First-principles data

CoPt3Sb8 (R-3) | r2SCAN | V/N 22.2 A^3/atom
MnPS3 (C2/m) | optB86b-vdW | V/N 20.1 A^3/atom
stannic sulfide (SnS2) (Fd-3m, cubic) | PET-MAD-S 1.6+D3(BJ) (machine-learned potential) | V/N 23.1 A^3/atom
Sc2SiTe (R-3m, rhombohedral) | r2SCAN | V/N 23.2 A^3/atom
Y3IrAg (Fmmm, orthorhombic) | r2SCAN | V/N 24.5 A^3/atom
La4Cu4O4Se3S (P4mm, tetragonal) | r2SCAN | V/N 17.9 A^3/atom
GaSi2HS (R3m, rhombohedral) | r2SCAN+rVV10 | V/N 19.4 A^3/atom
In6AlP5Sb2 (R3m, rhombohedral) | MACE-MPA-0+D3(BJ) (machine-learned potential) | V/N 27.2 A^3/atom
RbKAgTiOF5 (Imm2, orthorhombic) | SevenNet-l3i5 (machine-learned potential) | V/N 17.1 A^3/atom
AuPt2Zn (I-4m2), -3% biaxial strain in the (001) plane | vdW-DF3-opt1 | V/N 15.1 A^3/atom
Al2SSe2 (Cc, monoclinic) | HSE06 | V/N 24.4 A^3/atom
Cd2HgZn2Te5 (I-4m2, tetragonal) | r2SCAN | V/N 32.5 A^3/atom
W4CrFePtCu (P-1, triclinic) | r2SCAN | V/N 14.6 A^3/atom
Mg2BeHgZn2Te6 (C2) | optPBE-vdW | V/N 31.2 A^3/atom
dilithium oxide (Li2O) (P42/mnm, tetragonal) | PBEsol | V/N 9.4 A^3/atom; vs experiment: Li2O (Fm-3m): volume = 8.26 Å³/atom (diffraction)
ScIr2Ga (Fm-3m), -2% biaxial strain in the (110) plane | SevenNet-l3i5 (machine-learned potential) | V/N 15.1 A^3/atom